Experimental results

When MnGeO3 (R-3, hexagonal axes, Z = 6, X-ray diffraction) is measured, the volume of the unit cell is 312 Å³.